Task: estimate the r²SCAN result for ZnCdPt$_{2}$ (space group Pmmm, no. 47).
Answer: average volume per atom 16 Å3/atom
Experiment gives ZnCdPt2 (P4/mmm) a volume of 15.22 Å³/atom (diffraction).

Task: estimate the PET-OMat-S (machine-learned potential) result for WC-type niobium(III) nitride (uniaxial strain ε = -1% along [11-20]).
Answer: average volume per atom 11 Å3/atom
Experimentally, unstrained NbN (P-6m2) has a volume of 10.44 Å³/atom (diffraction).

Q: What does PBEsol give for RuIrCuAl3 (space group P2/m)?
A: The average volume per atom is 16 Å3/atom.

Task: estimate the r²SCAN result for La3ONS2 (space group C2/m).
Answer: average volume per atom 23 Å3/atom

Q: What does BLYP give for FeMgO$_{2}$ (space group P4/mmm, no. 123)?
A: The average volume per atom is 10 Å3/atom.